HfWAlC (space group P-6m2) | r2SCAN meta-GGA | phonon-limited in-plane resistivity ρab at 300 K: 60.81 μΩ cm | phonon resistivity ρph parallel to c at T = 300 K: 121.4 μΩ cm | electron mean free path λ (300 K): 2.126 nm
Fe4Mo7N12 (space group P1) | r2SCAN meta-GGA (remark: the magnetic order is undecided) | largest atom-resolved magnetic moment: 3.34 μ_B | saturation magnetisation μ_0M_s: 0.50 T | modulus of the electron spin polarization P(EF): 7 % | energy gain of the FM state over the most stable alternative spin configuration: -2.4 meV per magnetic atom
LuZrNi4 (space group F-43m) | r2SCAN meta-GGA | formation energy from the elements: -0.4 eV atom⁻¹
LiBeF3 (lithium trifluoroberyllate) (space group Cc) | r2SCAN+rVV10 | calculated density: 2.10 g cm⁻³ | energy above the lowest-energy combination of other phases: 50 meV per atom | cohesive energy per atom: 5.00 eV atom⁻¹
Li2RuSi (space group I4/mmm) | DFT (PBEsol) | magnetic moment per atom: 0.0 μ_B/atom
LiRhRuI6 (space group Fdd2) | r2SCAN+rVV10 | formation energy from the elements: -0.4 eV atom⁻¹
rock-salt PbSe (space group Fm-3m), +1.2% uniaxial strain along [001] | DFT (PBEsol) (remark: doubtful: the gap is so narrow that the bands may be inverted) | hole effective mass (harmonic mean over directions): 0.092 m₀; vs expt.: unstrained PbSe (halite, Fm-3m): hole mass = 0.34 m_e
BaThIr2N2 (space group P-4m2) | r2SCAN meta-GGA | formation energy from the elements: -0.9 eV atom⁻¹
Tl2Zr(BO3)2 (space group R-3m) | HSE06 hybrid DFT | calculated smallest direct gap: 4.78 eV
KVWCl6 (space group P1) | r2SCAN+U+rVV10 | volume per atom: 27 Å³ per atom
WO(PO4) (space group Pna21) | r2SCAN+U | calculated density: 4.99 g cm⁻³ | energy above the lowest-energy combination of other phases: 6 meV per atom
PdAu2Al6 (space group Immm) | r2SCAN meta-GGA | median-to-maximum ratio of the plasma frequencies along the three principal axes: 0.97
K2ZnPdF6 (space group Fm-3m) | r2SCAN meta-GGA | formation energy from the elements: -2.5 eV atom⁻¹
BaMnON (space group P4/nmm), compare: mixture | RPBE against the same mixture | RPBE energy relative to the mixture of competing phases: 10 meV per atom
diamond (C) containing 10^19 B atoms/cm³, synthesized in 10^−1 bar of hydrogen at 1700 °C and subsequently heat-treated at 600 °C | VASP (PBEsol) (remark: hydrogen from H2 or its compound with the anion, whichever gives it the lower chemical potential) | log₁₀ of the valence-band hole concentration in cm⁻³: 17.73 | dopant chemical potential relative to saturation: -1.09 eV
NaPCO (space group R3m) | DFT-LDA | volume per atom: 18 Å³ per atom
B2 AlRu (110) (space group Pm-3m), 10.6 Å film | DFT (PBEsol) | calculated bandgap: 0.0 eV; vs expt.: bulk AlRu (Pm-3m): band gap = 0 eV (metallic, no gap)
rhombohedral sodium azide, at 3 GPa | PET-OMAD-S (machine-learned potential) | volume per atom: 13 Å³ per atom
GdMg6Pt3 (space group P-6m2) | r2SCAN meta-GGA | calculated density: 7.26 g cm⁻³ | cohesive energy per atom: 3.75 eV atom⁻¹ | density of states at the Fermi energy: 0.351 per eV per atom
Mg2SbI (space group R-3m) | HSE06 hybrid DFT | calculated smallest direct gap: 2.41 eV
BaCaCoN2 (space group C2/m) | r2SCAN meta-GGA | calculated smallest direct gap: 0.57 eV
CsCl-type lithium auride (space group Pm-3m) | r2SCAN meta-GGA | formation energy from the elements: -0.5 eV atom⁻¹
Sr2CuPdO4 (space group I-42m) | DFT (PBE) | magnetic moment per atom: 0.0 μ_B/atom
alpha-lanthanum metaborate | r2SCAN meta-GGA | calculated density: 4.20 g cm⁻³ | energy above the lowest-energy combination of other phases: 2 meV per atom | cohesive energy per atom: 6.93 eV atom⁻¹; vs expt.: density = 4.2 g/cm³ (single crystal, X-ray density, X-ray diffraction)
Na2Ti2Sb2O (space group I4/mmm) | r2SCAN meta-GGA | largest atom-resolved magnetic moment: 0.53 μ_B | saturation magnetisation μ_0M_s: 0.00 T | modulus of the electron spin polarization P(EF): 0.0 % | energy gain of the FM state over the most stable alternative spin configuration: -24 meV per magnetic atom
Na2BaW2O8 (space group R-3) | r2SCAN meta-GGA | calculated density: 5.71 g cm⁻³ | energy above the lowest-energy combination of other phases: 56 meV per atom | cohesive energy per atom: 5.83 eV atom⁻¹
MgAlBO4 (space group Pnma) | HSE06 hybrid DFT | calculated smallest direct gap: 8.41 eV
GaN (gallium nitride) (space group Cmc21), C atom occupying a N lattice site, under +1.2% of biaxial strain in the (11-20) plane, 6.25% C | DFT-LDA | cell parameter a: 3.131 Å | length of lattice vector b: 5.531 Å | lattice parameter c: 5.206 Å | mean dopant–neighbour distance over the 4 closest atoms: 1.943 Å | per-atom volume change ΔV/V0: -0.054 %
TaW3C (space group P4/mmm) | r2SCAN meta-GGA | formation energy from the elements: -0.1 eV atom⁻¹
ThIr2Si2 (space group I4/mmm) | PBEsol, Reuss's bound at 300 K | PBEsol Reuss bulk modulus KR at 300 K: 198.6 GPa
RbPbBr3 (rubidium lead bromide) (space group Cmcm) | r2SCAN+rVV10 | volume per atom: 35 Å³ per atom
ordered Cs0.5Rb0.5H (space group P4/mmm) | DFT (PBEsol) | volume per atom: 29 Å³ per atom